Crystal  Symmetry  System  Method  Remark  Result  measured
Na5InS4  P21/m  at 300 K  DFT (r2SCAN)  -  force from third-order IFCs as % of that from second-order IFCs at classical thermal displacements 26; percent 4-phonon contribution to τ⁻¹ of heat-carrying phonons 20; wave-like tunneling share of κL in percent 36  -
InSbO2  No. 166  -  DFT-PBEsol  -  average DOS within approximately ±0.2 eV of the Fermi level 0.159 states/eV per atom; average Fermi velocity 12.07 10⁵ m/s  -
C16H10Cu3N7S3  P1  -  r2SCAN+rVV10  -  distance to the convex hull 249 meV/atom; E_coh 5.11 eV per atom; theoretical density 2.08 g/cm^3  -
V2WB6  No. 191  -  DFT (r2SCAN)  -  formation energy -0.55 eV per atom  -
Ag2VCl6  No. 14  -  r2SCAN+U+rVV10  -  magnetic Curie temperature 24 K; mean-field transition temperature TMF 30 K; Weiss temperature 30 K; spin-wave bandwidth 21 meV; spin-wave exchange stiffness D 107 meV Å²; micromagnetic exchange stiffness 0.22 pJ/m  -
Rb2BaInSb2  Pmc21  -  r2SCAN+rVV10  -  formation energy -0.74 eV per atom  -
CaCu5-type YCu5(10-10)  -  Cu-terminated, with 2 Cu beneath  DFT (r2SCAN)  -  work function Φ 4.31 eV  -
Ni2InSbO6  No. 146  -  hybrid DFT (HSE06)  -  highest Ni on-site moment magnitude within atom-centered spheres 1.70 μB  ordered moment 1.89 μB (trigonal corundum-related Ni3TeO6 type, for Ni, 1.7 K, neutron powder diffraction)
ScTi3  No. 194  -  DFT (r2SCAN)  -  inverse volume compressibility 87.9 GPa  -
La4In2O(1 0 0)  No. 139  9.8 Å thick  DFT (r2SCAN)  -  average DOS within approximately ±0.2 eV of the Fermi level 0.805 states/eV per atom  -
BaSr3In5Ga3Ge15(10-11)  No. 146  -  DFT (r2SCAN)  may be polar  surface energy 0.71 J m⁻²  -
Ba5In4Te4S7  Imm2  -  r2SCAN + spin-orbit coupling  -  intrinsic conductivity normalised by the relaxation time τ at 900 K 0.00018 ×10¹⁸ per Ω m s  -
HfZr3Se8  R-3m  -  hybrid DFT (HSE06)  -  high-frequency relative permittivity 8.87; refractive index 2.98; birefringence magnitude 0.989; sub-bandgap reflectance 0.247; electronic dipole polarizability 54.4 Å³ per formula unit  -
stillwellite-type BaBAsO5  -  at 300 kelvin  DFT (r2SCAN)  -  upper cut-off frequency enclosing 50% of the integrated spectral thermal conductivity κ(ω) 82 cm⁻¹; upper cut-off frequency enclosing 90% of the integrated spectral thermal conductivity κ(ω) 610 cm⁻¹  -
AlBN2  No. 31  pressure: 8 GPa  DFT-PBEsol  -  average volume per atom 7.8 Å³ per atom  -
YPd3As2  No. 164  -  DFT (r2SCAN)  -  ε′(633 nm) -0.83; imaginary permittivity ε″ at 633 nm 7.6  -
ScMn2  Fd-3m  -  HISS  doubtful  total magnetic moment per atom 2.50 Bohr magnetons per atom  -
samarium metaphosphate  No. 20  -  hybrid DFT (HSE06)  4f levels left out  theoretical smallest direct gap 7.57 eV  -
Zn2GeSiP4  No. 82  -  r2SCAN + spin-orbit coupling  -  Seebeck coefficient Sa of the undoped material at 900 K 229 μV/K; intrinsic c-axis thermopower at 900 K 34 μV/K  -
C2HgN2Se2  P21/c  -  HSE06+D3(BJ)  -  average volume per atom 21.0 Å³ per atom  -
scottyite (BaCu2Si2O7)  -  -  r2SCAN and HSE06  -  highest polar LO phonon frequency 1035 cm⁻¹  -
CaMg3Au  No. 11  -  DFT (r2SCAN)  -  number of 5d electrons per gold atom in filled states 9.8; centroid of the occupied Au 5d PDOS (EF = 0) -5.05 eV  -
C10H15N3O2  No. 13  -  r2SCAN+rVV10  -  elastic modulus c44 2.8 GPa; elastic modulus c55 12.6 GPa; elastic modulus c66 2.8 GPa; elastic modulus c15 -6.2 GPa; elastic modulus c25 -5.3 GPa; elastic modulus c35 -0.7 GPa  -
PrZn5  P6/mmm  -  DFT (r2SCAN)  -  Drude plasma energy 4.5 eV; ⟨v_F²⟩^(1/2) 0.64 ×10⁶ m/s; spin-summed density of states at the Fermi energy 0.33 per eV per atom; EPC constant λ 0.55; transport electron-phonon coupling constant 0.52; median phonon energy weighted by α_tr²F(ω)/ω 11 meV  -
YMnSe3  No. 62  -  DFT (r2SCAN)  -  average Bader volume of Y 15.3 Å^3; average Bader volume of Mn 11.1 Å^3; average Bader volume of Se 27.0 Å^3  -
In2GeO  No. 122  -  hybrid DFT (HSE06)  -  softest optical mode frequency at q = 0 (negative if unstable) 51.88 cm⁻¹  -
Sc2Si3Ge3  C2/m  -  WC  -  average DOS within approximately ±0.4 eV of the Fermi level 0.358 states/eV per atom  -
MoPd4  I4/m  +3% biaxial strain in the (001) plane, other dimensions held  hybrid DFT (HSE06)  -  softest optical mode frequency at q = 0 (negative if unstable) 110.4 cm⁻¹  -
Ba2BiSbS5  No. 36  hole transport  HSE06 + spin-orbit coupling  -  peak relaxation-time-normalized power factor at 300 K 7.2 ×10¹⁰ W/(m K² s); peak relaxation-time-normalized power factor at 600 K 14 ×10¹⁰ W/(m K² s); peak relaxation-time-normalized power factor at 900 K 18 ×10¹⁰ W/(m K² s)  -
KClF6  No. 166  under biaxial strain of -0.8% in the (11-20) plane  DFT (r2SCAN)  -  average volume per atom 14.6 Å³ per atom  -
K2Zn2Si8O19(0 0 1)  No. 5  terminated by a half-occupied layer of O, with O and SiO beneath  DFT (r2SCAN)  -  averaged surface energy E_surf 1.37 J m⁻²; energy of occupied surface states above the valence band maximum 1.30 eV; lowest empty surface level below the bottom of the conduction band 0.48 eV; mean direction-averaged surface stress (tensile positive) -0.1 N/m  -
BaPd2S4  No. 11  N incorporated on the S sublattice, crystallographic site 2e, x/a = 0.03, y/b = 0.25, z/c = 0.79  hybrid DFT (HSE06)  -  (0/+) thermodynamic transition level above the valence band edge 0.34 eV; (0/+) thermodynamic transition level below the conduction band edge 1.44 eV; (−/0) thermodynamic transition level above the valence band edge 1.70 eV; (−/0) thermodynamic transition level below the conduction band edge 0.08 eV  -